Calculated properties

Ta4Pt5Pd (P4/mmm), uniaxial strain ε = +1.5% along [100] by PBEsol+DMFT (remark: doubtful: the k-mesh, or the interpolation on it, may be too coarse) → electronic heat capacity coefficient γ 16.60 mJ/(mol K²)
VFe2C (Pna2_1) by PBEsol+DMFT → electronic heat capacity coefficient γ 20.120 mJ/(mol K²)
PdRu6Sn4 (P3m1) by PBEsol+DMFT → electronic heat capacity coefficient γ 43.44 mJ/(mol K²)
YbRh2Si2 (I4/mmm) by r²SCAN → energy above hull 0.0 meV/atom, cohesive energy 5.57 eV/atom, states at Fermi level 0.69 per eV per atom, unenhanced Sommerfeld coefficient 8.15 mJ/(mol K²), density 8.90 g/cm³, formation energy with spin-orbit coupling -1.130 eV/atom; vs experimental value: Sommerfeld coefficient 1700 mJ/(mol K²) (zero field, low-temperature limit)
ErNi2Al3 (P6/mmm) by r²SCAN → energy above hull 0.0 meV/atom, states at Fermi level 0.35 per eV per atom, unenhanced Sommerfeld coefficient 4.92 mJ/(mol K²), density 6.56 g/cm³
BaSr7MnFe7O24 (R3m) by r2SCAN+U → energy above hull 16 meV/atom, states at Fermi level 0.14 per eV per atom, unenhanced Sommerfeld coefficient 13.2 mJ/(mol K²), density 5.70 g/cm³
CaNi2Ge2 (I4/mmm) by r²SCAN → energy above hull 0.0 meV/atom, cohesive energy 4.39 eV/atom, states at Fermi level 0.58 per eV per atom, unenhanced Sommerfeld coefficient 6.90 mJ/(mol K²), density 6.15 g/cm³
Ta4NiAs (I422) by r²SCAN → energy above hull 0.0 meV/atom, cohesive energy 6.99 eV/atom, states at Fermi level 0.51 per eV per atom, unenhanced Sommerfeld coefficient 7.26 mJ/(mol K²), density 14.83 g/cm³, formation energy with spin-orbit coupling -0.442 eV/atom
Sr2LaZn2 (P4/mbm) by r²SCAN → energy above hull 100 meV/atom, cohesive energy 2.23 eV/atom, states at Fermi level 0.74 per eV per atom, unenhanced Sommerfeld coefficient 8.70 mJ/(mol K²), density 4.54 g/cm³
CuTlSe2 (I-42d) by PET-OMAD-S (machine-learned potential) → mean linear thermal expansion coefficient at 300 K 8.796 10⁻⁶/K, mean Grüneisen parameter at 300 K 0.911, heat capacity at constant pressure at 300 K 97.04 J/(mol K), entropy at 298.15 K 172.64 J/(mol K); vs experimental value: standard entropy 176.1 J/(mol K) (298 K, EMF)
antimony selenide iodide (SbSeI) (Pnma) by r2SCAN+rVV10 → isochoric heat capacity (50 K) 40.2 J/(mol K), isochoric heat capacity (100 K) 60.6 J/(mol K), isochoric heat capacity (200 K) 70.5 J/(mol K), isochoric heat capacity (298 K) 72.9 J/(mol K), isochoric heat capacity (600 K) 74.4 J/(mol K), isochoric heat capacity (1000 K) 74.7 J/(mol K)
Sr3Au4Sb4 (Immm) by r2SCAN+rVV10 → energy above hull 100 meV/atom, cohesive energy 3.66 eV/atom, states at Fermi level 0.29 per eV per atom, unenhanced Sommerfeld coefficient 7.4 mJ/(mol K²), density 8.59 g/cm³, formation energy with spin-orbit coupling -0.731 eV/atom
spinel cadmium selenochromite (CdCr2Se4) (Fd-3m) by r²SCAN → isochoric heat capacity (50 K) 49.0 J/(mol K), isochoric heat capacity (100 K) 108.5 J/(mol K), isochoric heat capacity (200 K) 152.6 J/(mol K), isochoric heat capacity (298 K) 163.8 J/(mol K), isochoric heat capacity (600 K) 171.5 J/(mol K), isochoric heat capacity (1000 K) 173.6 J/(mol K)
Cu6Sn5 (C2/c) by r²SCAN → energy above hull 19 meV/atom, cohesive energy 3.59 eV/atom, states at Fermi level 0.30 per eV per atom, unenhanced Sommerfeld coefficient 7.9 mJ/(mol K²), density 8.33 g/cm³, formation energy with spin-orbit coupling 0.022 eV/atom; vs experimental value: formation enthalpy -77.4 kJ/mol (η', 298 K); Cu6Sn5 (NiAs type, P63/mmc): density 8.28 g/cm³
CaFe2AsP (I4mm) by r²SCAN → energy above hull 47 meV/atom, cohesive energy 4.20 eV/atom, states at Fermi level 0.14 per eV per atom, unenhanced Sommerfeld coefficient 1.65 mJ/(mol K²), density 4.93 g/cm³
Cu2SnTe3 (Fdd2) by r2SCAN+rVV10 → energy above hull 20 meV/atom, cohesive energy 3.35 eV/atom, states at Fermi level 0.05 per eV per atom, unenhanced Sommerfeld coefficient 0.72 mJ/(mol K²), density 6.16 g/cm³, formation energy with spin-orbit coupling -0.143 eV/atom; vs experimental value: Cu2SnTe3 (cubic, F-43m): density 6.29 g/cm³ (X-ray density from lattice parameters); Cu2SnTe3 (phase not stated): formation enthalpy -118.7 kJ/mol (298 K, EMF)
VPt3 (Pm-3m), +2% biaxial strain in the (001) plane by PBEsol+DMFT → electronic heat capacity coefficient γ 41.84 mJ/(mol K²)
Mn3Rh (Pm-3m) by PBEsol+DMFT → electronic heat capacity coefficient γ 36.328 mJ/(mol K²)
BaY2NiO5 (Immm) by r2SCAN+U → isochoric heat capacity (50 K) 35.1 J/(mol K), isochoric heat capacity (100 K) 90.9 J/(mol K), isochoric heat capacity (200 K) 158.4 J/(mol K), isochoric heat capacity (298 K) 187.2 J/(mol K), isochoric heat capacity (600 K) 213.3 J/(mol K), isochoric heat capacity (1000 K) 220.5 J/(mol K)
K2CuMnSe4 (Fddd) by r2SCAN+rVV10 → energy above hull 62 meV/atom, cohesive energy 3.37 eV/atom, states at Fermi level 0.06 per eV per atom, unenhanced Sommerfeld coefficient 1.20 mJ/(mol K²), density 4.08 g/cm³
Ru3Al5 (P4/mmm) by PBEsol+DMFT → electronic heat capacity coefficient γ 3.536 mJ/(mol K²)
Fe5As (Cmmm) by r²SCAN → energy above hull 40 meV/atom, cohesive energy 4.37 eV/atom, states at Fermi level 0.66 per eV per atom, unenhanced Sommerfeld coefficient 9.36 mJ/(mol K²), density 7.97 g/cm³
aluminium tantalate (AlTaO4) (Pbcn) by r2SCAN, quasi-harmonic to first order, at constant pressure, with the electrons' part, if any → heat capacity at constant pressure at 300 K by r2SCAN 105.0 J/(mol K); vs experimental value: AlTaO4 (C2/m): heat capacity 97.08 J/(mol K) (polycrystal, 273 K, DSC)
CuTaF6 (R-3) by r²SCAN → isochoric heat capacity (50 K) 56.8 J/(mol K), isochoric heat capacity (100 K) 102.4 J/(mol K), isochoric heat capacity (200 K) 148.0 J/(mol K), isochoric heat capacity (298 K) 169.6 J/(mol K), isochoric heat capacity (600 K) 190.4 J/(mol K), isochoric heat capacity (1000 K) 196.0 J/(mol K)